Mn3Nb5 (P4/mmm)
functional: r2SCAN
remark: metallic, and in good metals electrons carry most of the heat
bulk/shear modulus ratio: 2.60
longitudinal elastic wave velocity (v_l): 6.16 km s⁻¹
shear wave velocity: 3.10 km s⁻¹
average sound velocity: 3.48 km s⁻¹
Debye temperature θ_D: 418 K
glass limit of κ_lat: 1.1 W/(m·K)

Rh6VSb (P4/mmm)
functional: r2SCAN
ρλ along the worst axis: 13.9 ×10⁻¹⁶ Ω m²

YNi3 on GaN(000-1)
functional: r2SCAN with HSE06 band edges
remark: this method failed its lab check
barrier height Φ_Bn: 0.84 eV
barrier height Φ_Bp: 2.31 eV

Zn2Sc2O5 (R3m)
functional: EV93
theoretical largest E_g near the Fermi energy: 2.868 eV
theoretical energy gap between occupied and unoccupied states: 2.868 eV

NiCuTeO6 (P4_2nm)
functional: HSE06
theoretical E_g: 1.49 eV

BeZnTe2 (Pmn2_1), Al_Zn, optimal growth conditions for forming the defect
functional: r2SCAN+rVV10 with HSE06 band edges
midgap formation energy: 0.59 eV

AlSrF6 (Fm-3m)
functional: HSE06
remark: without LO-TO splitting
maximum zone-center phonon frequency (no LO-TO splitting): 580 cm⁻¹

Mo2TaTi2 (R-3m)
functional: r2SCAN
ε_1 at 633 nm: 0.42
optical dielectric constant (imaginary part, 633 nm): 22

Ga3ZnPt4Ba2 (P-4m2)
functional: r2SCAN
energy width ΔE of the hyperbolic window: 0.00 eV
average interband ε₂ between 800 and 2500 nm: 34

AuRb2H (R-3m)
functional: WC
effective mass of electrons: 0.37 mₑ

LaYCd6 (P4/mmm), 1 + 1 superlattice
functional: AM05
electronic density of states near the Fermi level (within about 0.4 eV): 0.363 states/eV per atom

paraelectric barium aluminum oxide, +1.5% strain along [1-100], no Poisson relaxation
functional: HSE06
theoretical E_g: 5.53 eV
expt.: BaAl2O4 (P63): optical gap 6.5 eV (roughly, at 10 K, by ultraviolet excitation spectroscopy, on a powder)